Computed values

With r²SCAN+rVV10, we obtain for Ba3Sb2O in Pbam a mean on site force constant (Ba) of 70 N/m, a mean on site force constant (Sb) of 74 N/m and a mean on site force constant (O) of 68 N/m.
Calculations on Ba2IrN in I-42d with r²SCAN+rVV10 yield an interband ε2 (3 eV) of 4.9 and an interband ε2 (5 eV) of 3.4.
With r²SCAN+rVV10, we obtain for vacancy-ordered double perovskite cesium chloroplatinate a computed least direct gap of 2.17 eV and a computed band gap with spin-orbit coupling of 2.02 eV. When it is measured, the optical gap is 2.16 eV (powder).
Calculations on Mg6Ni3Mn2O12 in C2 (temperature: 300) with hybrid DFT (HSE06) (remark: without scattering by spins) yield a lattice thermal conductivity in its best direction at 300 K by the Boltzmann equation in HSE06 of 10.13 W/(m K), a mean lattice thermal conductivity with one isotope of each element at 300 K by the Boltzmann equation in HSE06 of 9.66 W/(m K), a lattice thermal conductivity along a at 300 K by the Boltzmann equation in HSE06 of 9.17 W/(m K), a lattice thermal conductivity along b at 300 K by the Boltzmann equation in HSE06 of 10.13 W/(m K) and a lattice thermal conductivity along c at 300 K by the Boltzmann equation in HSE06 of 9.38 W/(m K).
Calculations on Rb2YInI6 in R3 with r²SCAN+rVV10 yield an energy above hull of 44 meV/atom, a cohesive energy of 3.15 eV/atom, a density of 4.11 g/cm³ and a formation energy with spin-orbit coupling of -1.398 eV/atom.
With r²SCAN with HSE06 band edges, we obtain for Cu on InP(110) (remark: this method failed a lab check: a barrier's change between two contacts on one III–V crystal; this method failed a lab check: a barrier's change between two nitrides or other such compounds on Si or Ge) an electron barrier of 0.262 eV and a hole barrier of 1.07 eV. As measured, Cu on InP has a Schottky barrier for electrons of 0.49 eV (single crystal, (110) face, n-type, clean UHV-cleaved surface, C-V) and a Schottky barrier for holes of 0.85 eV ((110) face, 300 K, p-type, chemically etched surface, I-V).
With DFT (r2SCAN), we obtain for LiPaZrS4 in Imma a site moments (Pa) of 0.90 μB and a site moments (Zr) of 0.35 μB.
Calculations on the (110) surface of ScRh2In in Fm-3m with DFT (r2SCAN) yield a surface energy of 1.7 J/m².
With DFT (r2SCAN), we obtain for Hf2RuGa2 in P4/mbm a magnetisation of 0.031 T and a spin polarisation at Fermi level of 8 %.
With DFT (r2SCAN), we obtain for KCuSe in P63/mmc (300 K) a median free path (heat carriers) of 22 nm, a median speed (heat carriers) of 2.4 km/s and a median lifetime (heat carriers) of 8.2 ps.
With r²SCAN+rVV10, we obtain for amorphous Hf0.59Si0.29Y0.12Ox (remark: a learned potential made the glass) a Cahill-Pohl minimum thermal conductivity at 300 K of 0.91 W/(m K), a Cahill-Pohl minimum thermal conductivity at high temperature of 1.0 W/(m K), a longitudinal speed of sound of 4.71 km/s and a transverse speed of sound of 2.58 km/s.
Calculations on AgPtTeO6 in C2/c (600 K) with DFT (r2SCAN) yield a lattice thermal conductivity within one 100 nm grain (a) of 4.6 W/(m K), a lattice thermal conductivity within one 100 nm grain (b) of 4.2 W/(m K) and a lattice thermal conductivity within one 100 nm grain (c) of 1.4 W/(m K).
With DFT (r2SCAN), we obtain for Ti3GaN in Cmcm a root mean square Fermi speed of 0.36 ×10⁶ m/s, a coupling weighted logarithmic mean phonon energy of 27 meV, a coupling weighted root mean square phonon energy of 33 meV, a lambda times mean square phonon energy of 410 meV², a phonon energy below which half of lambda lies of 29 meV and a highest phonon energy of 74 meV.
With DFT (r2SCAN), we obtain for Ti2MnRh9 in P4/mmm a bulk modulus of 240 GPa.
Calculations on a neutral phosphorus vacancy (V(P)) (site 1 of 2) in Sr8AuP5 in I-4 (28 atoms/cell) with DD-RSH-CAM (remark: doubtful) yield a computed widest gap near the Fermi level of 1.253 eV.
Calculations on Rb2Zn2O3 in C2/m with hybrid DFT (HSE06) yield a computed band gap of 3.1 eV.